Experimental results

When InNb3 (A15, Pm-3n, 8 atoms per cell, high-pressure phase) is measured, the unit cell volume is 149 Å³.

Researchers measured Co5Si2B (I4/mcm, Z = 4) and found that its unit cell volume is 316 Å³.

When MnTiO3 (ilmenite, R-3, hexagonal axes, Z = 6) is measured, the unit cell volume is 327 Å³.

When In2O3 (Ia-3, Z = 16, diffraction) is measured, the unit cell volume is 1040 Å³.

Researchers measured Ti3Al (P63/mmc, Z = 2) and found that its unit cell volume is 134 Å³.

When CsBaLiP2O7 (P21/c, Z = 4, 296 K, diffraction) is measured, the unit cell volume is 790 Å³.

Researchers measured CeRh2 (C15 Cu2Mg type, Fd-3m, 24 atoms per cell) and found that its unit cell volume is 428 Å³.

When InS (Pnma, Z = 4, diffraction) is measured, the unit cell volume is 186 Å³.